DFT results

We ran hybrid DFT (HSE06) on GaTaO4 [Pnc2] and found that its theoretical direct band gap is 5.27 eV, its theoretical E_gap with SO coupling is 5.08 eV and its theoretical smallest direct gap including spin–orbit coupling (SOC) is 5.25 eV. In the lab, GaTaO4 (P2/c) shows a band gap of 4.61 eV (powder, diffuse reflectance).